Computed values

1. C16H12Br2CuN4 (P-1): HSE theoretical smallest direct band-gap energy E_g,dir 2.80 eV
2. silver oxide (Ag2O) (Fd-3m): HSE theoretical smallest direct band-gap energy E_g,dir 2.15 eV, density ρ 3.56 g/cm³, energy relative to competing phases 91 meV atom⁻¹ [expt.: Ag2O (Pn-3m): band gap = 1.2 eV (approximate value), density = 7200 kg/m³]
3. As3MgTeY3 (I-43m): HSE theoretical smallest direct band-gap energy E_g,dir 0.19 eV
4. KNaPa2O6 (R3): r²SCAN theoretical smallest direct band-gap energy E_g,dir 3.47 eV, theoretical energy gap including spin-orbit interaction 2.83 eV
5. CdI2-type vanadium(II) chloride (P-3m1): revTPSS (remark: it relaxed far from the starting structure) theoretical smallest direct band-gap energy E_g,dir 1.98 eV
6. antifluorite potassium sulfide: optB86b-vdW theoretical smallest direct band-gap energy E_g,dir 2.55 eV
7. CaBiGaO4 (Cmcm): HSE theoretical smallest direct band-gap energy E_g,dir 3.36 eV, theoretical energy gap including spin-orbit interaction 2.34 eV, theoretical lowest direct bandgap including spin-orbit interaction 2.82 eV
8. C17H9Cl2NO3Pb (P-1): HSE theoretical smallest direct band-gap energy E_g,dir 2.27 eV, theoretical energy gap including spin-orbit interaction 2.27 eV, theoretical lowest direct bandgap including spin-orbit interaction 2.27 eV
9. Ge3LiSbTe5 (P1): HSE theoretical smallest direct band-gap energy E_g,dir 0.87 eV, theoretical energy gap including spin-orbit interaction 0.56 eV, density ρ 5.80 g/cm³, energy relative to competing phases 31 meV atom⁻¹
10. ZnBe3Se4 (I-42m): HSE theoretical smallest direct band-gap energy E_g,dir 3.54 eV
11. CeO6Pu2 (P-3m1): r²SCAN theoretical smallest direct band-gap energy E_g,dir 0.83 eV
12. RbBiBe2Cl8 (R-3): r²SCAN+rVV10 theoretical smallest direct band-gap energy E_g,dir 3.87 eV, theoretical energy gap including spin-orbit interaction 2.65 eV
13. FeO8PbSe2 (C2/m): HSE theoretical smallest direct band-gap energy E_g,dir 2.94 eV, theoretical energy gap including spin-orbit interaction 2.67 eV
14. Ca2Cl8PbSn (P2/m): HSE theoretical smallest direct band-gap energy E_g,dir 4.05 eV, theoretical energy gap including spin-orbit interaction 3.57 eV, theoretical lowest direct bandgap including spin-orbit interaction 3.59 eV
15. AsCoO6Sb (P-31c): HSE theoretical smallest direct band-gap energy E_g,dir 3.62 eV, theoretical energy gap including spin-orbit interaction 3.54 eV
16. GaMg2N4V (Pmn21): r²SCAN theoretical smallest direct band-gap energy E_g,dir 2.74 eV
17. Cd2OSe (I-42d): HSE theoretical smallest direct band-gap energy E_g,dir 0.84 eV
18. AlPSe (C2/m): r²SCAN+rVV10 theoretical smallest direct band-gap energy E_g,dir 0.90 eV
19. Be4PoTe3 (P-43m): HSE06+D3 theoretical smallest direct band-gap energy E_g,dir 2.05 eV, theoretical energy gap including spin-orbit interaction 1.56 eV, density ρ 5.98 g/cm³
20. Ba2TiSeS3 (Immm): HSE theoretical smallest direct band-gap energy E_g,dir 0.66 eV, theoretical energy gap including spin-orbit interaction 0.40 eV, theoretical lowest direct bandgap including spin-orbit interaction 0.61 eV
21. CoAuF5 (C2/c): HSE theoretical smallest direct band-gap energy E_g,dir 2.13 eV, theoretical energy gap including spin-orbit interaction 2.09 eV
22. huntite-type YAB: B3LYP theoretical smallest direct band-gap energy E_g,dir 7.67 eV [expt.: optical gap = 7.5 eV (ultraviolet transmission cutoff)]
23. CaFe2HO12P3 (P21/c): HSE theoretical smallest direct band-gap energy E_g,dir 3.38 eV
24. C6H2N14O4 (P21/c): HSE theoretical smallest direct band-gap energy E_g,dir 3.50 eV, theoretical energy gap including spin-orbit interaction 3.37 eV
25. FrK2Cu3As2 (R-3m): HSE theoretical smallest direct band-gap energy E_g,dir 1.90 eV, theoretical energy gap including spin-orbit interaction 1.82 eV, theoretical lowest direct bandgap including spin-orbit interaction 1.87 eV
26. Ba5Nb4O15 (P-3m1): HSE theoretical smallest direct band-gap energy E_g,dir 4.26 eV, theoretical energy gap including spin-orbit interaction 4.23 eV, density ρ 6.28 g/cm³, energy relative to competing phases -21 meV atom⁻¹ [expt.: smallest direct gap = 3.9 eV (powder, diffuse reflectance), band gap = 3.78 eV (powder, diffuse reflectance)]
27. Al2Br8NaRb (R-3): HSE theoretical smallest direct band-gap energy E_g,dir 5.59 eV, theoretical energy gap including spin-orbit interaction 5.44 eV, theoretical lowest direct bandgap including spin-orbit interaction 5.44 eV
28. MgCoF5 (P21/c): HSE theoretical smallest direct band-gap energy E_g,dir 4.08 eV
29. BeBr4KTl (P21/m): HSE theoretical smallest direct band-gap energy E_g,dir 5.29 eV, theoretical energy gap including spin-orbit interaction 4.73 eV, theoretical lowest direct bandgap including spin-orbit interaction 4.75 eV
30. Hg3AsS4Br (P63mc): r²SCANh theoretical smallest direct band-gap energy E_g,dir 2.61 eV
31. monoclinic gallium(III) selenide: r²SCAN+rVV10 theoretical smallest direct band-gap energy E_g,dir 1.63 eV [expt.: band gap = 1.98 eV (β, 300 K, electrical)]
32. AlGeMnO5 (Pnnm): HSE theoretical smallest direct band-gap energy E_g,dir 3.92 eV